With r2SCAN+rVV10, we obtain for Ag2Au2SnSb (space group P4mm) a computed bandgap energy of 0.00 eV.
Calculations on the 151Eu Mössbauer spectrum of tetragonal Eu₂Ba₂Sb₂O (space group I4/mmm) with r2SCAN+rVV10 yield a δ(Eu) relative to EuF₃ of -9.2 mm/s, an e²qQ for Eu of -24.25 mm/s, a zz component of the Eu electric-field-gradient tensor in its principal axis system of -19.3 ×10²¹ V/m² and an asymmetry parameter η of the Eu EFG tensor of 0.06.
Calculations on triclinic O₂RhF₆ (space group P-1) with r2SCAN+rVV10 yield a shear modulus of 8.6 GPa, a Young's modulus of elasticity of 21.8 GPa, a ν of 0.27, a calculated density of 3.45 g/cm3 and a bulk modulus −V(∂P/∂V) of 15.1 GPa.
Calculations on tetragonal GaAgSe₂ (space group P-4m2) (under uniaxial strain of +1.6% in the [110] direction) with GGA-PBEsol yield a min. optical phonon freq. at Γ (imag. as negative) of 39.36 cm^-1, a mean phonon thermal conductivity κph at a temperature of 300 K of 1.817 W m-1 K-1, a κL perpendicular to c at 300 K of 2.045 W m-1 K-1, a lattice thermal conductivity in the c direction at 300 K of 1.361 W m-1 K-1 and an average κL at 300 K (isotopically pure) of 1.826 W m-1 K-1. In the lab, unstrained GaAgSe2 (I-42d) shows a thermal conductivity of 1 W/(m K) (295 K), a thermal conductivity of 1.1 W/(m K) (single crystal, in the basal plane) and a thermal conductivity of 1 W/(m K) (single crystal, along c).
With r2SCAN+rVV10, we obtain for rhombohedral ZnCuTe₂ (space group R3m) an unscreened intraband plasma energy of 3.85 eV, a lowest bare plasma energy over all polarisations of 3.56 eV, a first (lowest) plasmon energy of 1.89 eV, a width of the transparent window on the high-energy side of the plasmon of 0.98 eV, a solar energy absorption of an opaque layer of 54 % and a visible light transmittance of a 10 nm film of 92 %.
Calculations on La5Bi4Sb (space group Immm) with GGA-PBEsol yield a heat of formation of -1.10 eV atom⁻¹.
Calculations on orthorhombic CrBiO₃ with r2SCAN+U yield a bulk modulus of 191 GPa.
With r2SCAN+rVV10 with HSE06 band edges, we obtain for tetragonal barium tungstate (101) on a wolframite indium niobate (010) substrate a ΔEv (film relative to the substrate) of -0.415 eV and a ΔEc (film relative to the substrate) of 0.932 eV.
Calculations on wurtzite MgTe (space group P63mc) (on the r2SCAN+rVV10 structure) with QSGW with the vertex yield a computed minimum vertical gap between the valence and conduction bands of 4.13 eV. Experiment gives it a band gap of 3.49 eV (β, wurtzite, direct).
With r2SCAN+rVV10, we obtain for rhombohedral Ga₂MgSe₄ (space group R-3m) an avg. Bader vol. (Mg) of 5.7 Å³, an avg. Bader vol. (Ga) of 14.9 Å³ and an avg. Bader vol. (Se) of 33.2 Å³.
Calculations on electrons in triclinic Al₂ZnTe₃Se (space group P1) with HSE06 + spin-orbit coupling yield a (PF/τ)_max (300 K) of 9.4 ×10¹⁰ W/(m K² s), a (PF/τ)_max (600 K) of 33 ×10¹⁰ W/(m K² s) and a (PF/τ)_max (900 K) of 63 ×10¹⁰ W/(m K² s).
Calculations on a self-trapped hole in ZnSeO3 (space group Pnma) with r²SCAN yield a self-trapping energy of 0.47 eV, an Et − Ev of 1.35 eV, a lattice distortion energy of 0.88 eV and a barrier height for site-to-site hopping of 0.16 eV.